Calculated properties

We ran r2SCAN meta-GGA on Ca2IrZn7 (space group P-4m2) and found that its nearest neighbours (Zn–Zn) is 2.49 Å, its nearest neighbours (Ir–Zn) is 2.52 Å and its nearest neighbours (Ca–Zn) is 3.10 Å.
We ran DFT (PBEsol) on Ir1 Ta8 (space group I4/mmm, tetragonal) (on the lattice of V8Ir) and found that its lowest optical phonon at the zone centre (negative if imaginary) is 137.8 cm⁻¹.
We ran DFT (PBEsol) on Ir1 Ni1 Sn4 (space group P4/mmm, tetragonal) and found that its elastic constant C33 is 176.0 GPa, its elastic constant C44 is 39.34 GPa, its Poisson's ratio (Hill average) is 0.336, its longitudinal speed of sound in a polycrystal is 4.112 km/s, its transverse speed of sound in a polycrystal is 2.042 km/s and its elastic Debye temperature is 249.2 K.
We ran r2SCAN meta-GGA on In1 Li1 O8 W2 (space group C2/c, monoclinic) and found that its volume is 12 Å³/atom. Experiment gives it a volume of 11.47 Å³/atom (293 K, diffraction).
We ran PET-OMat-S (machine-learned potential) on Sc6ZnSe5 (space group C2/m) and found that its energy of formation is -1.4 eV/atom.
We ran r2SCAN meta-GGA on Ge2 Ni4 Si2 Zr3 (space group Immm, orthorhombic) and found that its permittivity at 633 nm (ε1) is 8.9 and its permittivity at 633 nm (ε2) is 19.
We ran PET-OMAD-S (machine-learned potential) on Br3 Zn1 (space group C2, monoclinic) and found that its shear modulus (Hill average) is 3.67 GPa, its Young's modulus (Hill average) is 8.80 GPa, its Poisson's ratio (Hill average) is 0.198, its longitudinal speed of sound in a polycrystal is 1.592 km/s, its transverse speed of sound in a polycrystal is 0.978 km/s and its elastic Debye temperature is 100.2 K.
When BaYNaSe3 (space group Cmcm) is calculated with r2SCAN meta-GGA, the mean electron mass is 0.53 m_e.